## CsRh2As2 (space group I4/mmm, tetragonal)
GGA-PBEsol results
room-temperature resistivity: 22 μΩ-cm

## AuIn2 (space group Fm-3m, cubic)
GGA-PBEsol results
room-temperature resistivity: 8 μΩ-cm
expt.: resistivity 6.3 μΩ cm (273 K)

## rock-salt HfC (space group Fm-3m, cubic), -1% (001) biaxial strain
GGA-PBEsol results
room-temperature resistivity: 13 μΩ-cm
expt.: unstrained HfC (Fm-3m): resistivity 37 μΩ cm (295 K, handbook value)

## AlB2-type YB2, at a pressure of 6 GPa
r2SCAN meta-GGA results
room-temperature resistivity: 13 μΩ-cm
expt.: YB2 (P6/mmm) at ambient pressure: resistivity 39 μΩ cm (298 K)

## Rh2Be (space group I4/mmm, tetragonal)
r2SCAN meta-GGA results
room-temperature resistivity: 16 μΩ-cm

## anti-CdI2-type Ta2C
GGA-PBEsol results
room-temperature resistivity: 15 μΩ-cm
expt.: resistivity 49 μΩ cm (293 K)

## AgAl3 (space group P-3m1)
GGA-PBEsol results
room-temperature resistivity: 6 μΩ-cm

## LaGa2 (space group P6/mmm, hexagonal)
r2SCAN meta-GGA results
room-temperature resistivity: 54 μΩ-cm

## TiTaMoAl (space group P4mm)
r2SCAN meta-GGA results
room-temperature resistivity: 36 μΩ-cm

## L12 ScAl3
r2SCAN meta-GGA results
room-temperature resistivity: 6 μΩ-cm

## SrAl2 (space group Fd-3m, cubic), same cell size and shape as SrRh2
GGA-PBEsol results
room-temperature resistivity: 13 μΩ-cm

## Ti3Ru2Al (space group P4/mmm, tetragonal)
GGA-PBEsol results
room-temperature resistivity: 54 μΩ-cm

## rock-salt LaSe (space group Fm-3m, cubic)
GGA-PBEsol results
room-temperature resistivity: 17 μΩ-cm
expt.: resistivity 54.1 μΩ cm

## L12 TiPd3, uniaxial strain ∥ [001]: -1.6%
GGA-PBEsol results
room-temperature resistivity: 12 μΩ-cm

## O1-LiTiS2
GGA-PBEsol results
room-temperature resistivity: 77 μΩ-cm

## hcp Cd (space group P63/mmc)
r2SCAN meta-GGA results
room-temperature resistivity: 14 μΩ-cm
expt.: resistivity 7.27 μΩ cm (295 K, handbook value)